At the r²SCAN level, the (100) surface of marcasite-type FeSe2 (Pnnm) (ending in Se over Fe) shows a tensile surface stress averaged over directions of 1.4 N/m.
According to r²SCAN, Au2 Pd1 Sb2 Sn2 (#12) has a field gradient Vzz (Pd) of -3.13 ×10²¹ V/m², a quadrupole coupling size (Pd) of 50.0 MHz, a highest NQR line (Pd) of 14.9 MHz, a field gradient Vzz (Sn) of 15.7 ×10²¹ V/m² and a field gradient's asymmetry (Sn) of 0.12.
According to r2SCAN shifted to the HSE06 gap, B12 H12 U1 (#159) has a calculated onset above band gap of 0.07 eV, an onset of direct absorption at 10 per μm of 1.58 eV, a direct absorption at 589 nm of 22 per μm and an efficiency of an ideal solar cell 0.5 μm thick by direct absorption of 29.5 %.
At the r²SCAN level, Cd1 O6 Pb1 Y2 (#146) shows a mean electron mass of 0.49 electron masses.
At the r²SCAN level, F15 Y1 Zr3 (#15) shows an electron density of states mass of 7.7 m_e, an effective density of conduction states at 300 K of 5.4e+20 per cm³, a distance to the next conduction band of 0.00 eV, a hole mass of 19 m_e, a hole density of states mass of 15 m_e and an effective density of valence states at 300 K of 1.5e+21 per cm³.
In the lab, HgS (F-43m) shows a volume of 25.05 Å³/atom (diffraction). According to r²SCAN, mercury sulfide (HgS) (#160) has a volume of 26.2 Å³ per atom.
According to HSE06+SOC, a Ga₀.₄₃₇₅In₀.₅₆₂₅As/Al₀.₅In₀.₅As heterostructure on InP(001) has an electron barrier from the first layer into the second of 0.534 eV, a hole barrier from the first layer into the second of 0.294 eV, a calculated first layer's gap of 0.601 eV and a calculated second layer's gap of 1.43 eV.
According to MACE-MPA-0 (machine-learned potential), Ag1 Ga2 Na1 Te4 (#121) has a volume of 33.6 Å³ per atom.
According to r²SCAN, Ag3 Cu1 Ti8 (#123) has a superconducting temperature at other mu star (0.10) of 0.22 K and a superconducting temperature at other mu star (0.16) of 0.00 K.
According to r²SCAN, Ir3 Ni1 (#139) has a calculated band gap of 0.00 eV.
According to r²SCAN, La2CrPdAs2O2 (P-4m2) has a largest spin moment within a sphere of 2.86 μB.
According to rVV10, Ti replacing Sn in Cu1 S4 Sb1 Sn1 (#74) (substituted fraction x = 1/4) has a density of states within about 0.4 eV of the Fermi level of 0.265 states/eV per atom.
According to r²SCAN, a (110)-oriented Fe5 Ni3 Pd1 Pt1 surface (#99) (3.7 Å thick layer) has a density of states within about 0.2 eV of the Fermi level of 0.916 states/eV per atom, a spin polarisation near the Fermi level of -70.55 % and a largest spin moment on one atom of 3.285 μB.
According to r2SCAN shifted to the HSE06 gap, CaPbO3 (Pnma) has a refractive index at long wavelengths of 2.27, an electronic permittivity of 5.17, a refractive index at 589 nm of 2.62, a birefringence at long wavelengths of 0.011, a birefringence at 589 nm of 0.237 and an onset of direct absorption at 1 per μm of 2.10 eV.
According to r2SCAN+rVV10, C2/m Sr2Ru3O10(110) on Cmcm Pd3S(110) has a work of separation of 1.63 J/m², a shortest distance across of 2.00 Å and a contact potential of 0.26 eV.
At the r²SCAN level, Pb replacing Al in Al2 La1 Y1 (#123) (substituted fraction x = 1/16) shows a lattice constant a of 3.727 Å, a lattice constant c of 7.444 Å, a mean distance from the doped site to its 13 nearest neighbours of 3.437 Å and a change in volume per atom of 1.491 %.